Computed values

1. La2Sc2CBi2 [I4/mmm]: r2SCAN+rVV10 bulk modulus 72 GPa
2. tetragonal Mg₃CuO₄ [#142]: r2SCAN+U+rVV10 bulk modulus 171 GPa
3. HfTaNb6 [Amm2]: r²SCAN bulk modulus 166 GPa
4. cubic AlYLaCd [#216]: PBEsol bulk modulus 59 GPa
5. tetragonal AuAg₂Sb [#123]: r²SCAN bulk modulus 98 GPa
6. trigonal Mo₄FeS₈ [#156]: PBEsol bulk modulus 48 GPa
7. monoclinic Sn₃STe₂ [#8]: PET-OMat-S (machine-learned potential) bulk modulus 29 GPa
8. trigonal Mg₃Ca₄Sr₂Ba₃Si₆O₂₄ [#143]: r²SCAN bulk modulus 112 GPa
9. triclinic NbMnCdZnO₆ [#1]: HSE06 bulk modulus 145 GPa
10. hexagonal Ca₃As₂P [#189]: r2SCAN+rVV10 bulk modulus 54 GPa
11. tetragonal GaInZr₂ [#123]: PET-OMat-S (machine-learned potential) bulk modulus 96 GPa
12. Zr2Co [I4/mmm]: PET-OMat-S (machine-learned potential) bulk modulus 110 GPa; vs experiment: Zr2Co (tetragonal CuAl2-type, I4/mcm): bulk modulus = 100 GPa (303 K, high-pressure synchrotron XRD)
13. rhombohedral Ta₆C₃N [#146]: r²SCAN bulk modulus 302 GPa
14. monoclinic NbCrO₄ [#12]: r2SCAN+U bulk modulus 179 GPa; vs experiment: NbCrO4 (alloy, P42/mnm): bulk modulus = 180 GPa
15. monoclinic InNi₂Y₄Si₄ [#12]: r²SCAN bulk modulus 101 GPa
16. SrRh2As2 [I4/mmm]: r²SCAN bulk modulus 85 GPa
17. orthorhombic AuHf₂C [#63]: r²SCAN bulk modulus 181 GPa
18. triclinic Na₂Ni(SeO₄)₂·2H₂O [#2]: r2SCAN+U bulk modulus 50 GPa
19. monoclinic Li₇RbSi₂O₈ [#12]: r²SCAN bulk modulus 70 GPa
20. K3Na(SeO4)2 [C2/c]: r²SCAN bulk modulus 34 GPa
21. rhombohedral KSbP₂O₈ [#148]: r²SCAN bulk modulus 29 GPa
22. VMoRu2 [P4/mmm]: r²SCAN bulk modulus 280 GPa
23. Zn8AlGa [C2/m]: PET-OMAD-S (machine-learned potential) bulk modulus 80 GPa
24. tetragonal Al₅AgPd₄ [#123]: r²SCAN bulk modulus 154 GPa
25. tetragonal In₂Ni [#139]: r²SCAN bulk modulus 93 GPa
26. hexagonal BiSc₂P [#194]: r²SCAN bulk modulus 80 GPa
27. tetragonal Tc₅Si₃ [#123]: r²SCAN bulk modulus 277 GPa
28. tetragonal ZrScTe [#129]: r²SCAN bulk modulus 90 GPa
29. cubic ZrBaO₃: RPBE bulk modulus 139 GPa
30. triclinic K₄TeO₅ [#2]: r²SCAN bulk modulus 46 GPa
31. orthorhombic AgMgCsSe₂ [#67]: SevenNet-0 (machine-learned potential) bulk modulus 15 GPa
32. YNb2Si2 [I4/mmm]: r²SCAN bulk modulus 138 GPa